Simulation summary

Calculations on orthorhombic WCrIr₂ (Pmm2) with r²SCAN yield a nearest-neighbour Cr–Ir distance of 2.67 angstrom and a nearest-neighbour W–Ir distance of 2.67 angstrom. With r²SCAN, we obtain for Nb3CuC (Cmcm) a density of electronic states at εF of 0.81 per eV per atom. Calculations on the (001) surface plane of triclinic C₂₀H₂₆CoF₈N₄O₁₀ (P1̄) (outermost layer half a layer of H, subsurface 2 H (out of FH₂), CH (out of CFH) and H and, on the other side, outermost layer F (out of CFH), subsurface F (out of FH₂), half a layer of H and C₂O₂) with r²SCAN+rVV10 yield a surface LUMO depth below the bulk conduction band minimum of 0.28 eV and a tensile surface stress averaged over both faces and all in-plane directions of 0.1 N/m. With HSE, we obtain for Si on Ga's site next to a vacancy of Ga in CuAu-I ordered InGaAs2 (P-4m2) (an ordered alloy) (remark: Si_Ga–v_Ga can rearrange into a lower defect) a μ_spin(q = -1) of 1 Bohr magnetons. With HSE, we obtain for monoclinic NaGeH (P2₁/m) a calculated smallest valence-to-conduction band separation at the same k-point of 0.63 eV and a calculated band gap with SOC of 0.56 eV. With r²SCAN, we obtain for tetragonal CaRuP (P4/nmm) an elastic stiffness C11 of 213 GPa, an elastic stiffness C12 of 74.3 GPa, an elastic stiffness C13 of 55.9 GPa, an elastic stiffness C33 of 44.0 GPa, an elastic stiffness C44 of 49.1 GPa and an elastic stiffness C66 of 118 GPa. With r²SCAN, we obtain for orthorhombic Ba₃InAlSn₂ (Imm2) a CIELAB lightness of 73, a CIE a* of -2, a CIELAB yellow-blue coordinate b* of -1 and a C*ab of 2. With r²SCAN+rVV10, we obtain for BaSnO₃(110) covered by B(112̄0) a separation work of 3.01 J m⁻², a minimum interfacial distance of 1.40 angstrom and an interface dipole potential step ΔV of -0.227 eV. With r²SCAN, we obtain for Sc3Ir2Pt (P4/mmm) an ωp of 5.42 eV, a √⟨v_F²⟩ of 7.22 ×10⁵ m/s, a ρ0 × λ of 13.0 ×10⁻¹⁶ Ω m², a ħω_p,min of 4.07 eV, a max. plasma freq. of 7.42 eV and a figure of merit ρλ along the optimal transport axis of 7.66 ×10⁻¹⁶ Ω m². Calculations on orthorhombic Ga₂CrTeO₈ (Cmmm) ((001) biaxial strain, ε = -1.2%) with r²SCAN yield a volume of 10.1 Å³ per atom. Calculations on tetragonal Zr₂As₂Te (P4/nmm) with r²SCAN+rVV10 yield an enthalpy of formation of -1.10 eV atom⁻¹. With rev-vdW-DF2, we obtain for CoPdNi2Si4 (Pm) a D(E) averaged from about 0.2 eV below to about 0.2 eV above EF of 0.265 states/eV per atom. With r²SCAN, we obtain for rhombohedral Mg₄Pd₂Ag (R3̄m) an ωp of 6.26 eV, a √⟨v_F²⟩ of 8.73 ×10⁵ m/s, a ρ0 × λ of 11.4 ×10⁻¹⁶ Ω m², a ħω_p,min of 5.95 eV, a max. plasma freq. of 6.41 eV and a figure of merit ρλ along the optimal transport axis of 11.1 ×10⁻¹⁶ Ω m². With r²SCAN+rVV10, we obtain for monoclinic Sr₃Cu₂Sb₄ (C2/m) an average Sr Bader charge of 1.42 e, an average Cu Bader charge of -0.24 e and an average Sb Bader charge of -0.94 e. Calculations on orthorhombic Rh₂ZrSi (Cmcm) with r²SCAN yield an elastic stiffness C11 of 248 GPa, an elastic stiffness C12 of 183 GPa, an elastic stiffness C13 of 195 GPa, an elastic stiffness C22 of 324 GPa, an elastic stiffness C23 of 99.8 GPa and an elastic stiffness C33 of 372 GPa. With r²SCAN+rVV10, we obtain for Tl2Bi8S13 (C2/m) a mean Bader basin volume V_Bader of Tl of 31.6 Å³, a mean Bader basin volume V_Bader of Bi of 22.3 Å³ and a mean Bader basin volume V_Bader of S of 28.5 Å³. With r²SCAN+D3(BJ)-ATM, we obtain for Sb4Se4BrCl3 (Cm) an enthalpy of formation of -0.59 eV atom⁻¹. In experiments on WSi2 (I4/mmm), the C11 is 442.8 GPa, the C12 is 121.7 GPa, the C13 is 81 GPa, the C33 is 552.3 GPa, the C44 is 211.6 GPa and the C66 is 217.5 GPa. With r²SCAN, we obtain for C11b WSi₂ an elastic stiffness C11 of 452 GPa, an elastic stiffness C12 of 120 GPa, an elastic stiffness C13 of 98.8 GPa, an elastic stiffness C33 of 586 GPa, an elastic stiffness C44 of 220 GPa and an elastic stiffness C66 of 217 GPa. Calculations on the (010) surface plane of monoclinic ordered Ga₀.₈Al₀.₂P₀.₈Sb₀.₂ (Cm) (3.9 Å thick film) with r²SCAN+rVV10+SOC (remark: doubtful: it includes the strain energy of another functional's geometry) yield a surface formation energy of 0.74 J m⁻². With DFT-LDA, we obtain for cubic C₄H₁₂Br₄FeP (F4̄3m) (pressurized to 2 GPa) a net spin moment of 0.23 μB per atom. Experimentally, ZnSnO3 (R-3) has an optical gap of 3.7 eV (at an unstated temperature, by optical absorption). With r²SCAN + SOC, we obtain for rhombohedral ZnSnO₃ (R3̄c) a r2SCAN Eg w/ SOC of 2.00 eV. With r²SCAN, we obtain for orthorhombic NaFeGe (Pmmn) a net spin moment of 0.00 μB per atom. Calculations on orthorhombic Cs₂PbClI₃Br₂ (Fmm2) with GGA-PBEsol yield a calculated band gap Eg of 0.00 eV. With r²SCAN+rVV10 with HSE06 band edges, we obtain for cubic ZnS(110) with a Ca₂Ga₂O₅(010) overlayer a hole barrier from Ca₂Ga₂O₅ into ZnS of -1.14 eV and an electron barrier from ZnS into Ca₂Ga₂O₅ of -0.54 eV. With GGA-PBEsol, we obtain for the (112̄0) surface plane of trigonal ordered In₀.₅Al₀.₅P₀.₅Sb₀.₅ (P3m1) (4.2 Å thick film) a surface ionisation energy of 5.44 eV. Calculations on tetragonal ordered Cd₀.₅Zn₀.₅GeP₂ (I4̄) (T/K = 300) with r²SCAN yield a lattice component of thermal conductivity (κl) of 19 W/(m K), a kL (no isotope scattering) of 20 W/(m K), a lattice thermal conductivity at a grain size of 100 nm of 6.1 W/(m K), a lattice thermal diffusivity of 11 mm²/s, a constant-volume heat capacity of 1.73 MJ/(m³ K) and a heat-capacity-weighted mean anharmonic linewidth relative to frequency (%) of 0.66. With r²SCAN+U, we obtain for SrCo4O8 (C2/m) an elastic stiffness C44 of 27.9 GPa, an elastic stiffness C55 of 21.9 GPa, an elastic stiffness C66 of 93.9 GPa, an elastic stiffness C15 of 6.8 GPa, an elastic stiffness C25 of -7.8 GPa and an elastic stiffness C35 of -0.2 GPa. Calculations on orthorhombic CoTeO₃ (Pnma) with r²SCAN+U yield a r.m.s. amplitude of vibration of cobalt parallel to the a axis at 298 K of 0.083 angstrom, a u_rms(Co) along b at 298 K of 0.075 angstrom, a Co c-axis RMS displacement at 298 K of 0.083 angstrom, a r.m.s. amplitude of vibration of tellurium parallel to the a axis at 298 K of 0.069 angstrom, a u_rms(Te) along b at 298 K of 0.073 angstrom and a Te c-axis RMS displacement at 298 K of 0.065 angstrom. Calculations on trigonal TiPt₃S₆Te₂ (P3m1) with rVV10 yield a minimum optical phonon frequency ω_min at the Γ point (imaginary modes negative) of -101.1 cm⁻¹. With r²SCAN, we obtain for orthorhombic RbCuZrSe₂S (Cmcm) a mh* along a of 0.25 m0, an effective hole mass along the crystallographic c axis of 0.85 m0 and a mh* along b of 8.9 m0. With r²SCAN+rVV10, we obtain for monoclinic Sr₃AsP (P2₁/c) (T/K = 300) a frequency below which phonons contribute 50% of κL in 100 nm grains of 45 cm⁻¹ and a frequency below which phonons contribute 90% of κL in 100 nm grains of 137 cm⁻¹. With PET-OMat-S (machine-learned potential), we obtain for hexagonal WRh₃ (P6₃/mmc) an ω_max(Γ) of the simulation cell of 264.8 cm⁻¹.